Simulation summary

L11 PtAg in R-3m, #166
functional: PBEsol
resistivity of a square wire of width 8 nm at 300 K: 9.7 uOhm cm

InAlN2 in P3m1, -3.6% biaxial strain in the (10-10) plane
functional: PBEsol
unit cell dimension c: 5.258 Å
mass per unit volume: 5.700 g/cm3
mean distance to the closest neighbouring atom: 1.922 Å
smallest first-neighbour distance of nitrogen: 1.837 Å
maximum distance from N to its first-shell neighbors: 2.134 Å
perpendicular strain ε<sub>⊥</sub> along the (10-10) normal: 3.058 %

10^19.8 cm⁻³ Zr-doped WSe<sub>2</sub> from growth at 1100 °C and anion share 0.76
functional: VASP (PBEsol)
remark: in holes, at the solubility limit
log10 of the doping limit in cm⁻³: 18.11

wurtzite ZnO, uniaxial [0001] strain of +0.75%
functional: PBEsol
bulk elastic modulus: 145 GPa
experiment: unstrained ZnO (zincite, P63mc): bulk modulus 139.4 GPa (polycrystal, 298 K, adiabatic, 99% dense, ultrasonic interferometry)

K<sub>4</sub>HBr<sub>3</sub> in Pm-3m, #221
functional: PET-OMAD-S (machine-learned potential)
remark: doubtful: the cell and its end members may not have kept one structure
ΔE<sub>mix</sub> vs. Fm-3m KBr and Fm-3m KH: 31.92 meV per atom

AlGaAs2 in P-4m2, (100) surface, 18.3 Å film
functional: HSE06@PBE
calculated band-gap energy: 1.6 eV

hexagonal Rb<sub>2</sub>GeF<sub>6</sub> in P6<sub>3</sub>mc, #186
functional: DD-r2SCANH with spin-orbit coupling
calculated band-gap energy: 12.8 eV

GeS4 in I41/amd
functional: r2SCAN+rVV10
formation energy: -0.1 eV/atom

HfAuGa in F-43m, #216
functional: PBE
formation energy: -0.5 eV/atom

CuZr<sub>4</sub>Se<sub>8</sub> in F-43m, #216
functional: PBE
formation energy: -1.2 eV/atom

Sc<sub>2</sub>RuTe<sub>2</sub> in I-42d, #122
functional: HSE06
calculated band-gap energy: 0.0 eV

Hf<sub>3</sub>O<sub>4</sub>F<sub>4</sub> in Cmmm, #65
functional: HSE06
ε<sub>s</sub>: 13

GaBAsSb in R3m
functional: MACE-MPA-0 (machine-learned potential)
minimum optical phonon frequency ω<sub>min</sub> at the Γ point (imaginary modes negative): 71.59 cm⁻¹

Cs<sub>4</sub>Al<sub>3</sub>Cl<sub>13</sub> in R3, #146
functional: r2SCAN+rVV10
mass per unit volume: 2.52 g/cm3
formation energy with respect to competing phases: 76 meV per atom
E<sub>coh</sub> per atom: 3.66 eV/atom

hcp Ag in P6<sub>3</sub>/mmc, #194
functional: WC
cell volume per atom: 17 Å³ per atom
experiment: volume 17.81 Å³/atom (diffraction)

TlTaO<sub>3</sub> in Pm-3m, #221
functional: r2SCANh
calculated E<sub>g</sub>^dir: 1.49 eV
calculated energy gap including spin-orbit interaction: 1.34 eV
mass per unit volume: 10.95 g/cm3
formation energy with respect to competing phases: 106 meV per atom

LiAlSb in P-3m1
functional: r2SCAN+rVV10
calculated band-gap energy: 0.3 eV

K2NiF4-type Sr<sub>2</sub>ZrO<sub>4</sub>
functional: r2SCAN+rVV10
cell volume per atom: 15 Å³ per atom

Au in Im-3m, #229
functional: PBEsol
C<sub>11</sub>: 166.5 GPa
C<sub>12</sub>: 176.6 GPa
C<sub>44</sub>: 71.38 GPa
maximum zone-centre vibrational frequency of the computational cell: 138.4 cm⁻¹

Cr<sub>2</sub>F<sub>5</sub> in C2/c, #15
functional: r2SCAN+U
maximum spin polarization of the current over all directions: 0.0 %
largest altermagnetic band splitting: 0.00 eV
mean altermagnetic band splitting: 0.000 eV
altermagnetic (AM) stabilisation energy ΔE = min(E<sub>non</sub>-AM) − min(E<sub>AM</sub>): -0.5 meV per magnetic atom

Ag<sub>3</sub>Sn in P-3m1, #164
functional: optB86b-vdW
calculated band-gap energy: 0.0 eV
experiment: Ag3Sn (Pmmn): band gap 0 eV (a metal, no gap)

Sr2CuO2Br2 in I4/mmm
functional: r2SCAN+rVV10
exfoliation energy: 19.4 meV Å⁻²
exfoliation energy excluding the vdW contribution: 5.0 meV Å⁻²

Li<sub>4</sub>Ga<sub>2</sub>Si<sub>2</sub>O<sub>9</sub> in P1, #1
functional: r2SCAN
cell volume per atom: 11 Å³ per atom

Hf4S7Te in R3m
functional: MACE-MPA-0 (machine-learned potential)
G<sub>Hill</sub>: 23.06 GPa
isotropic Young's modulus in the Voigt–Reuss–Hill (VRH) scheme: 57.62 GPa
C<sub>11</sub>: 66.51 GPa
C<sub>12</sub>: 21.46 GPa
C<sub>13</sub>: 22.07 GPa
C<sub>33</sub>: 82.19 GPa

LaN in R3m
functional: r2SCAN+rVV10
magnetic moment: 0.0 μB per atom

NaBaTiNbO<sub>6</sub> in F-43m, #216
functional: r2SCAN
cell volume per atom: 13 Å³ per atom

La<sub>2</sub>MgZrO<sub>6</sub> in P2<sub>1</sub>/c, #14
functional: PBEsol
ε<sub>s</sub>: 33

HfGeS<sub>3</sub> in Pnma, #62
functional: HSE06
calculated E<sub>g</sub>^dir: 1.71 eV

Li<sub>3</sub>Sb in Fm-3m, #225, +1.6% strain along the [110] axis, no transverse cell relaxation
functional: HSE06@PBE
calculated band-gap energy: 1.1 eV
experiment: unstrained Li3Sb (β, Fm-3m): band gap 1.25 eV

ScOCl in Pmmn, #59
functional: vdW-DF3-opt2
calculated band-gap energy: 4.2 eV

UHfZr2N4 in R3m
functional: LDA
TDDFT absorption depth at 30.4 nm: 7.7 nm
TDDFT absorption depth at 58.4 nm: 8.5 nm
TDDFT reflectance at 30.4 nm: 4.36 %
TDDFT reflectance at 58.4 nm: 11.9 %

NaBe<sub>4</sub>O<sub>2</sub>NF<sub>2</sub> in R-3m, #166
functional: r2SCAN+rVV10
mass per unit volume: 3.05 g/cm3
formation energy with respect to competing phases: 66 meV per atom
E<sub>coh</sub> per atom: 5.50 eV/atom